DFT results

According to LDA, L12 Mn$_3$Ge [Pm$\bar{3}$m, cubic] (-1.2% uniaxial strain along [001]) has an average DOS within approximately ±0.2 eV of the Fermi level of 1.534 states/eV per atom, a mean Fermi velocity ⟨v$_F$⟩ of 1.347 10⁵ m/s, an electron spin polarization in an energy window around E$_F$ of -24.44 % and a maximum site-projected spin moment of 2.241 μ_B. Experimentally, unstrained Mn3Ge (Pm-3m) has an ordered moment of 0.87 μB (powder, for Mn, saturation magnetisation per Mn).